First-principles data

Q: What does r2SCAN give for the Al₂Sr₂C₂O(011̄5) surface [No. 166]?
A: The E_vac − E_VBM is 2.69 eV.

Q: What does HSE06 give for the (110) surface of LaSi2P6 [Cmc21] (ending in P over 2 P, from the bulk band edges)?
A: The E_vac − E_VBM is 5.28 eV.

Q: What does HSE06 give for the MoBi₂O₆(110) surface [No. 29] (O-terminated, with BiO₂ beneath, from the bulk band edges)?
A: The E_vac − E_VBM is 6.99 eV.

Q: What does HSE06 give for the (001) surface of LiReO4 [P-1] (ending in 3 O over Li, from the bulk band edges)?
A: The E_vac − E_VBM is 9.41 eV.

Q: What does r2SCAN give for the ZnCdGe₂P₄(001) surface [No. 82] (terminated by half a plane of P, with ZnGe beneath, from the bulk band edges)?
A: The E_vac − E_VBM is 5.62 eV.

Task: estimate the HISS+SOC result for the ZrLu₂O₅(010) surface [No. 63] (10.9 Å thin film).
Answer: E_vac − E_VBM 7.97 eV

Q: What does PBEsol give for the ZnCsAs(010) surface [No. 12] (10.4 Å thin film)?
A: The E_vac − E_VBM is 3.57 eV.

Q: What does HSE06 give for the (001) surface of SrZr(PO4)2 [P-1] (ending in 2 O over P, from the bulk band edges)?
A: The E_vac − E_VBM is 9.21 eV.

Task: estimate the r2SCAN result for the SrP₂(010) surface [No. 14] (terminated by half a plane of Sr, with P beneath, from the bulk band edges).
Answer: E_vac − E_VBM 2.97 eV

Q: What does r²SCAN+rVV10 give for the TiSnO₃(010) surface [No. 11] (5.6 Å thin film)?
A: The E_vac − E_VBM is 5.48 eV.

Q: What does PBEsol give for the (100) surface of Tl2PdHgCl6 [C2/m] (10.3 Å film)?
A: The E_vac − E_VBM is 5.99 eV.

Q: What does HSE06 give for the Cd₂HgMgS₄(001) surface [No. 121] (terminated by half a plane of Cd, with 2 S beneath, from the bulk band edges)?
A: The E_vac − E_VBM is 6.25 eV.

Q: What does HSE12 give for the NbCs₂SeCl₅(100) surface [No. 107] (10.9 Å thin film)?
A: The E_vac − E_VBM is 7.15 eV.

Task: estimate the HSE06 result for the CdK₂GeSe₄(001) surface [No. 121] (13.6 Å thin film).
Answer: E_vac − E_VBM 5.83 eV

Q: What does r2SCAN give for the MgCl₆(010) surface [No. 2]?
A: The E_vac − E_VBM is 7.47 eV.

Q: What does PBEsol give for the Ga₄InP₂Sb₃(112̄0) surface [No. 160] (6.3 Å thin film)?
A: The E_vac − E_VBM is 4.87 eV.

Task: estimate the r²SCAN+rVV10 result for the Bi₄P₆Se₁₈(001) surface [No. 2] (Se-terminated, with Se and 3 Se beneath, from the bulk band edges).
Answer: E_vac − E_VBM 5.85 eV

Q: What does r²SCAN+rVV10 give for a (112̄0) slab of As₂O₃ (arsenious oxide) [No. 160]?
A: The E_vac − E_VBM is 5.30 eV.

Task: estimate the r²SCAN+rVV10 result for the (21-30) surface of wurtzite CdTe [P63mc] (ending in CdTe over CdTe, from the bulk band edges).
Answer: E_vac − E_VBM 5.50 eV
As measured, CdTe (F-43m) has a surface ionisation energy of 5.9 eV (sum of gap and electron affinity).

Q: What does r2SCAN give for the (010) surface of HfTiO4 [P2/c] (ending in 2 O over Ti, from the bulk band edges)?
A: The E_vac − E_VBM is 7.79 eV.

Q: What does HSE06 give for a (011) slab of LiTaO₃ (lithium metatantalate) [No. 62] (terminated by half a plane of O, with half a plane of Li, half a plane of O and TaO beneath, from the bulk band edges)?
A: The E_vac − E_VBM is 8.76 eV.

Task: estimate the HISS+SOC result for the ZnCaSbH(112̄0) surface [No. 166] (10.8 Å thin film).
Answer: E_vac − E_VBM 4.59 eV

Q: What does PBEsol give for the BiCa₂F(100) surface [No. 129] (11.6 Å thin film)?
A: The E_vac − E_VBM is 3.05 eV.

Task: estimate the r2SCAN result for the orthorhombic neodymium ferrite(112) surface (remark: 4f levels left out).
Answer: E_vac − E_VBM 5.25 eV

Q: What does r²SCAN+rVV10 give for the (001) surface of SiTe2 [I-42d] (ending in 2 Te over Si, from the bulk band edges)?
A: The E_vac − E_VBM is 5.43 eV.

Q: What does r2SCAN give for the beta-YF3-type ytterbium(III) fluoride(001) surface (terminated by 2 F, with F beneath, from the bulk band edges)?
A: The E_vac − E_VBM is 7.69 eV.

Q: What does r2SCAN give for the (100) surface of BaSrCu2O4 [Amm2] (ending in BaCuO2 over SrCuO2, from the bulk band edges)?
A: The E_vac − E_VBM is 3.40 eV.

Task: estimate the HSE06 result for the (10-10) surface of 3R β-CuSCN [R3m] (ending in CuSCN over CuSCN, from the bulk band edges).
Answer: E_vac − E_VBM 5.63 eV
Measurements on CuSCN (3-layer polytype, R3m) find a surface ionisation energy of 5.72 eV (film, nanostructure, synchrotron photoemission).

Q: What does r²SCAN+rVV10 give for the pyrite-type magnesium ditelluride(210) surface (terminated by half a plane of Te, with half a plane of Mg, half a plane of Te and Te beneath, from the bulk band edges)?
A: The E_vac − E_VBM is 5.35 eV.

Q: What does HSE06 give for the NbInF₆(110) surface [No. 225] (terminated by 2 F, with InNbF₂ beneath, from the bulk band edges)?
A: The E_vac − E_VBM is 7.84 eV.

Q: What does r²SCAN+rVV10 give for the sulvanite-type NbCu₃Te₄(100) surface?
A: The E_vac − E_VBM is 4.56 eV.

Task: estimate the r²SCAN+rVV10 result for the (001) surface of C18H32MnN2O8P2 [P-1] (ending in H over CH4, C3H2 (out of C3H3), 2 H (out of H2N), PO (out of HPO) and O, from the bulk band edges).
Answer: E_vac − E_VBM 4.70 eV